Simulation summary

According to DFT-r2SCAN, chalcostibite CuSbS2 (P = 4 GPa) has a cell volume per atom of 19.6 A^3/atom. Measurements on CuSbS2 (Pnma) at ambient pressure find a volume of 20.69 Å³/atom (diffraction). At the DFT-r2SCAN level, Hg4As2O7 (Pnma) shows an E above hull of 9 meV atom⁻¹, an E_coh per atom of 3.02 eV/atom, a density of 7.83 g/cm³ and a ΔE_f with SOC of -0.897 eV/atom. According to r2SCAN+rVV10 with HSE06 band edges, the monoclinic zirconium tritelluride (001)/rhombohedral alumina(0001) contact (remark: this method failed a lab check: a barrier's change between two metals on one substrate) has a Schottky barrier Φ_n of 6.41 eV and a Schottky barrier Φ_p of 1.78 eV. According to DFT-PBEsol, RhAu2Zn3 (P4/mmm) has a lowest Γ-point phonon frequency excluding acoustic modes (imaginary reported as negative) of 54.17 cm-1, a ρ_ab (phonon-limited, 300 K) of 8.598 μΩ·cm, a c-axis electron-phonon resistivity at 300 K of 8.274 μΩ·cm, a total EPC strength λ of 0.296 and a conduction-electron mean free path at 300 K of 14.94 nm.